Calculated properties

When melt-quenched amorphous Si0.52Ge0.33Sr0.15O1.85 is calculated with DFT (r2SCAN) (remark: a learned potential made the glass), the ε(0) is 5.933.
We ran DFT (r2SCAN) on a (10-1) slab of Pd3Ca6SrO12 in C2 and found that its specific surface energy is 1.28 J m-2.
We ran DFT-PBEsol on In2BP3 in I-4m2 and found that its single-crystal elastic constant C33 is 155.3 GPa, its single-crystal elastic constant C44 is 48.71 GPa, its polycrystalline Poisson's ratio ν (Hill average) is 0.297, its empirical Vickers hardness estimate is 6.088 GPa, its polycrystalline longitudinal elastic wave velocity vl is 5.505 km/s and its polycrystalline shear wave velocity is 2.958 km/s.
We ran DFT (r2SCAN) on kappa-AlCo3C and found that its theoretical density is 6.97 g cm⁻³, its energy relative to the most stable decomposition products is 112 meV/atom, its cohesive energy Ec is 5.18 eV atom⁻¹ and its Fermi-level density of states is 0.35 per eV per atom.
When HgBa2F8 in Immm is calculated with DFT (r2SCAN), the mean Bader charge on barium atoms is 1.74 e, the mean Bader charge on mercury atoms is 1.79 e and the mean Bader charge on fluorine atoms is -0.66 e.
When Nb2Cu3O8 in P-1 is calculated with HISS (remark: not the ground state), the theoretical E_LUMO − E_HOMO is 3.903 eV and the maximum atom-resolved spin moment is 0.793 μB. Measurements on it find an ordered moment of 0.69 μB (triclinic, polar helicoidal magnetic phase, powder, for Cu, 1.6 K).
When AlGa2Pd4Ca in R-3m is calculated with DFT (r2SCAN), the Drude plasma energy ħΩ_p is 5.97 eV, the root-mean-square Fermi velocity is 7.76 ×10⁵ m/s, the ρ0 × λ is 11.4 ×10⁻¹⁶ Ω m², the ħω_p,min is 4.98 eV, the ħω_p (max) is 6.41 eV and the figure of merit ρλ along the optimal transport axis is 10.2 ×10⁻¹⁶ Ω m².
When CuAg2NaF6 in P21/c is calculated with r2SCAN+U, the energy above the convex hull is 37 meV/atom and the theoretical density is 5.41 g cm⁻³.
When the silver subfluoride (01-11)/vanadium pentoxide (001) contact is calculated with r2SCAN+rVV10 with HSE06 band edges (remark: this method failed a lab check: a barrier's change between two metals on one substrate), the barrier height ΦBn is 0.35 eV and the barrier height ΦBp is 2.48 eV.
We ran DFT (r2SCAN) on Ga4Ir3NiY2 in P-4m2 and found that its B0 is 148 GPa.
When F on C's site next to interstitial N in 4H-SiC in P63mc is calculated with hybrid DFT (HSE06) (remark: F_C–N_i(+2) can rearrange into a lower defect; F_C–N_i can rearrange into a lower defect), the spin magnetic moment in the +2 charge state is 0 μB.
When Y4Pd2Ga5 in P2/m is calculated with DFT (r2SCAN), the Y 4d contribution to N(EF) in states per eV per Y atom is 0.68, the Pd 4d contribution to N(EF) in states per eV per Pd atom is 0.12, the Ga 4s contribution to N(EF) in states per eV per Ga atom is 0.034 and the Ga 4p contribution to N(EF) in states per eV per Ga atom is 0.43.
We ran hybrid DFT (HSE06) on a (010) slab of CuAuSr2 in P21/m (8.9 Å thick film) and found that its electron work function is 2.76 eV.
We ran r2SCAN with HSE06 band edges on C on the O site (CO) in cubic perovskite SrSiO3 (remark: further charges may be stable) and found that its ZPL energy for hole capture by the -1 charge state is 3.56 eV, its reorganisation energy λ for hole capture by a centre of charge -1 is 1.07 eV, its avg. phonon energy (h⁺ capture at q = -1) is 80 meV, its lower bound on the Huang–Rhys factor S for hole capture in charge state -1 is 13.4, its classical energy barrier for hole capture by multiphonon emission at charge -1 is 1.45 eV and its emission peak energy for radiative hole capture in charge state -1 is 2.49 eV.
When YPdAl11 in C2/m is calculated with DFT (r2SCAN), the ρλ along the worst axis is 15.9 ×10⁻¹⁶ Ω m².
When PuFeCsS3 in P21/m is calculated with r2SCAN+rVV10, the g(EF) is 0.12 per eV per atom.
When S on the P site (SP) in RuP3 in P-1 (Wyckoff position 2i (0.18, 0.05, 0.94), at the chemical potential limit that most favours the defect) is calculated with r2SCAN with HSE06 band edges (remark: further charges may be stable), the defect formation energy with EF halfway between the VBM and CBM is 0.34 eV.
When melt-quenched amorphous Si0.72Zr0.23P0.05O2.025 is calculated with r2SCAN+rVV10 (remark: a learned potential made the glass), the mass per unit volume is 2.78 g cm⁻³.
When a (10-10) slab of Ba3IrC3N3 in P63/m (N termination above Ba) is calculated with DFT (r2SCAN), the specific surface energy is 0.48 J m-2.
We ran PET-OMat-S (machine-learned potential) on AgLiNi4Zr4 in P4/mbm and found that its polycrystalline shear wave velocity is 2.406 km/s and its elastic-constant Debye temperature TD is 314.6 K.
When Be2Co in Cmmm is calculated with DFT (r2SCAN), the modulus of rigidity (G) is 115 GPa and the modulus of elasticity in tension is 276 GPa.
We ran r2SCAN+U on Ti2SnP3O12 in R-3c and found that its occupation n_3d per Ti atom is 2.0, its occupied Ti 3d band center relative to the valence band maximum is -5.20 eV, its occupation n_5s per Sn atom is 1.9, its occupied Sn 5s band center relative to the valence band maximum is -5.46 eV, its occupation n_5p per Sn atom is 0.8 and its occupied Sn 5p band center relative to the valence band maximum is -6.28 eV.
When RbNa3Cu2P2 in Pm is calculated with DFT (r2SCAN), the density-of-states mass of conduction electrons is 0.34 m0, the Nc at 300 K is 4.9e+18 per cm³, the energy of the next conduction band above the lowest one is 0.99 eV, the hole effective mass mh* is 1.2 m0, the density of states effective mass of holes is 1.7 m0 and the effective density of states for holes at T = 300 K is 5.7e+19 per cm³.
We ran r2SCAN+rVV10 on Co2VTe3 in P21/m and found that its magnetization M is 0.00 μB per atom.
When K2CrS3 in C2/c is calculated with r2SCAN+rVV10, the energy above the convex hull is 61 meV/atom, the cohesive energy Ec is 3.64 eV atom⁻¹ and the theoretical density is 2.52 g cm⁻³.
When TaNb2VN in P4/mmm is calculated with DFT (r2SCAN), the 400–700 nm absorption cross section per volume of a sphere in water in the small-particle limit is 12 μm²/μm³ and the 700–1350 nm absorption cross section per volume of a sphere in water in the small-particle limit is 4.1 μm²/μm³.
We ran DFT (r2SCAN) on the (321) surface of Mn7Fe in Im-3m and found that its specific surface energy is 1.85 J m-2.
We ran r2SCAN+rVV10 shifted to the HSE06 gap on Rb2Sc2UTe6 in C2/m and found that its n(589 nm, E ⊥ ab) is 2.53.
When NbHf3C4 in Cmmm is calculated with DFT (r2SCAN), the ΔEf is -0.99 eV atom⁻¹.
We ran DFT (r2SCAN) on TiVWMo3 in P21/m and found that its imaginary part of the interband dielectric function at 3 eV is 21 and its imaginary part of the interband dielectric function at 5 eV is 18.
When Rh5W3 in Amm2 is calculated with DFT (r2SCAN), the lowest optical phonon frequency at Γ (imaginary shown as negative) is 96.11 cm-1.
We ran MACE-MPA-0 (machine-learned potential) on Cd2GeS4 in I-42m and found that its B0 is 30 GPa.